{"compound": "rhombohedral SrZr3N4", "space_group": "R-3m", "method": "r2SCAN meta-GGA", "bulk modulus [GPa]": 205}
{"compound": "3R-MoTe2", "method": "r²SCAN+rVV10", "energy above hull [meV/atom]": 0.0, "cohesive energy [eV/atom]": 3.97, "density [g/cm³]": 7.53, "formation energy with spin-orbit coupling [eV/atom]": -0.294, "lab value": "MoTe2 (P21/m): formation enthalpy -84 kJ/mol, or -0.2902 eV/atom (powder, 298.15 K, quoted from O'Hare and Hope); MoTe2 (P63/mmc): cohesive energy 4.05 eV per atom (heats of formation); MoTe2 (hexagonal, P63/mmc): density 7.78 g/cm³ (powder, theoretical density from lattice constants)"}
{"compound": "zircon-type ZrSiO4", "method": "r2SCAN meta-GGA", "calculated band gap [eV]": 5.23, "lab value": "band gap 6.5 eV (body-centred tetragonal, approximate experimental value)"}
{"compound": "monoclinic CuP2", "space_group": "P21/c", "method": "an optimally tuned hybrid with spin-orbit coupling", "calculated band gap [eV]": 1.40, "lab value": "band gap 1.55 eV (optical absorption edge at room temperature)"}